DFT results

formula & space group & system & measured & functional & remark & result \\
\hline
SiSe (silicon monoselenide) & P2_1/c & (100) surface & - & DFT (r2SCAN) & - & surface ionization potential (IP) 4.87 eV \\
BSe (boron monoselenide) & R-3m & - & - & r2SCAN+rVV10 & - & distance to the convex hull 12 meV atom⁻¹; cohesive energy Ec 4.73 eV/atom; density ρ 4.59 g/cm³ \\
LiMnF3 & Cc & - & - & r2SCAN+U & - & average volume per atom 11.1 Å³/atom \\
In4PN2Sb & Pm & - & - & HISS & - & lowest zone-centre optic mode frequency (negative when imaginary) 48.57 cm-1 \\
Janus SnSeS & P3m1 & F_Se center, in the growth limit that most favours this defect & - & r2SCAN+rVV10 with HSE06 band edges & further charges may be stable & defect formation energy at the valence band maximum (q = +1) -0.78 eV \\
Cs2SnP2 & Ibam & - & - & r2SCAN+rVV10 shifted to the HSE06 gap & - & refractive index along the a axis at 589 nm 2.55; refractive index n along [010] at λ = 589 nm 2.58; index of refraction for c-polarized light (589 nm) 2.90 \\
PtPdNi2 & P4/mmm & - & - & DFT-PBEsol & - & a-axis lattice constant 3.775 Å; unit-cell parameter c 3.570 Å \\
TiAl3 (101) on a BaSiO3 (001) substrate & - & - & - & r2SCAN+rVV10 with HSE06 band edges & this method failed a lab check: a barrier's change between two metals on one substrate & Schottky barrier height for electrons 0.43 eV; Schottky barrier height for holes 6.03 eV \\
Mg2RhAl3 & R-3m & P = 10 GPa & - & HSEsol & - & density of states within about 0.2 eV of the Fermi energy 0.253 states/eV per atom \\
ordered ZrRu2Sn0.5Ge0.5 & P4/mmm & - & - & r2SCAN+rVV10 & - & shear modulus G 115 GPa; Young's modulus E 293 GPa \\
VRuPd & Cmc2_1 & - & - & DFT (r2SCAN) & - & unscreened Drude ħω_p 4.54 eV; lowest principal unscreened plasma frequency 3.44 eV; ħω of the lowest plasmon 10.07 eV; Q_LSP (−ε′/ε″) at 633 nm 0.08; solar absorptance αs (opaque) 34 %; T_lum (film thickness 10 nm) 11 % \\
Sr2TeO5 & Cmcm & - & - & DFT (r2SCAN) & - & electric field gradient (EFG) Vzz at strontium nuclei -6.55 ×10²¹ V/m²; EFG asymmetry (Sr) 0.67; unsigned quadrupole coupling constant (QCC) of Sr 48.3 MHz; highest pure quadrupole resonance frequency of strontium 7.75 MHz; electric field gradient (EFG) Vzz at tellurium nuclei 25.5 ×10²¹ V/m²; EFG asymmetry (Te) 0.10 \\
Cs2NiMnS4 & Fddd & - & - & r2SCAN+rVV10 & - & electric field gradient (EFG) Vzz at cesium nuclei 4.72 ×10²¹ V/m²; EFG asymmetry (Cs) 0.55; unsigned quadrupole coupling constant (QCC) of Cs 0.392 MHz; highest pure quadrupole resonance frequency of cesium 0.081 MHz; electric field gradient (EFG) Vzz at nickel nuclei 1.70 ×10²¹ V/m²; EFG asymmetry (Ni) 0.21 \\
Cs2NaAsO4 & P2_1/m & - & - & DFT (r2SCAN) & - & average Bader volume of Cs 33.5 Å3; average Bader volume of Na 8.5 Å3; average Bader volume of As 7.8 Å3; average Bader volume of O 17.7 Å3 \\
La5YGa6 & Cmmm & - & - & DFT (r2SCAN) & - & average Bader volume of La 24.6 Å3; average Bader volume of Y 18.0 Å3; average Bader volume of Ga 28.7 Å3 \\
Ba2Rh12Si7 & P-6 & - & - & DFT (r2SCAN) & - & ratio of absorption cross-section to particle volume for a small sphere suspended in water at wavelengths of 400 to 700 nm 16 μm²/μm³; ratio of absorption cross-section to particle volume for a small sphere suspended in water at wavelengths of 700 to 1350 nm 4.7 μm²/μm³ \\
ZrCo2Al5 & I4/mmm & - & - & DFT (r2SCAN) & - & unscreened Drude ħω_p 3.31 eV; lowest principal unscreened plasma frequency 2.36 eV; ħω of the lowest plasmon 17.56 eV; solar absorptance αs (opaque) 48 %; T_lum (film thickness 10 nm) 25 %; width of the hyperbolic region 0.00 eV \\
YNiSi3 & Cmmm & - & - & DFT (r2SCAN) & - & ħω_max 60 meV \\
MgY2Co2 & Immm & at 1.5 GPa & - & DFT (r2SCAN) & without LO-TO splitting & top zone-centre optical mode 275 cm-1 \\
LaRh2In & P4/mmm & - & - & DFT (r2SCAN) & - & dip position in the reflection spectrum 460 nm; R at the reflectance dip 41 % \\
WSI4 & P-1 & - & - & PET-OMat-S+D3(BJ) (machine-learned potential) & - & average volume per atom 32.8 Å³/atom \\
CaC2 (calcium carbide) & P-1 & - & CaC2 (I4/mmm): highest zone-centre phonon = 1858 cm⁻¹ (Raman) & WC & without LO-TO splitting & top zone-centre optical mode 1835 cm-1 \\
Pt6Si5 (001) on a cubic GaN (110) substrate & - & - & - & r2SCAN+rVV10 with HSE06 band edges & this method failed a lab check: a barrier's change between two metals on one substrate & Schottky barrier height for electrons 0.52 eV; Schottky barrier height for holes 2.49 eV \\
Ba2As2O5 & P2_1/c & - & - & DFT (r2SCAN) & - & distance to the convex hull 93 meV atom⁻¹; cohesive energy Ec 4.90 eV/atom; density ρ 5.24 g/cm³ \\